Calculated properties

crystal, symmetry, system, measured, theory, result
Fe2Pd2Ni3, C2/m, -, -, DFT-LDA, net moment 1.14 μB/atom
SrLaO2I, Cmcm, -, -, r²SCAN+rVV10, shear modulus 21.0 GPa; Young's modulus 53.5 GPa; Poisson ratio 0.28; density 5.34 g/cm³; hydrostatic bulk modulus 37.3 GPa; universal anisotropy index 2.3
CuSe2Br, P21/c, -, -, hybrid DFT (HSE06), calculated band gap 1.63 eV
In6IrO12 (21-34), R-3, "O-terminated, with In6IrO10 beneath, from the bulk band edges", -, DFT (r2SCAN), surface electron affinity 5.47 eV
Pd2Si3, P63/mmc, -, -, WC, density of states within about 0.2 eV of the Fermi level 0.274 states/eV per atom
Fr3PbHg2F9, P-3m1, -, -, DFT (r2SCAN), nearest neighbours (Hg–F) 2.30 Å; nearest neighbours (Pb–F) 2.41 Å; nearest neighbours (Fr–F) 3.27 Å
βII-Li3VO4, -, -, "optical gap 3.87 eV (single crystal, UV-visible transmission edge)", DFT (r2SCAN), r2SCAN gap without the coupling 4.45 eV
Ca3Pd2As4, C2/m, -, -, DFT (r2SCAN), mean interband ε2 from 800 to 2500 nm 5.3